Computed values

Ag2Te (space group P212121) by r2SCAN+rVV10 → bulk modulus 63 GPa [experimental value: Ag2Te (monoclinic beta-Ag2Te, P21/c): bulk modulus 66.48 GPa (powder, 300 K, high-pressure XRD)]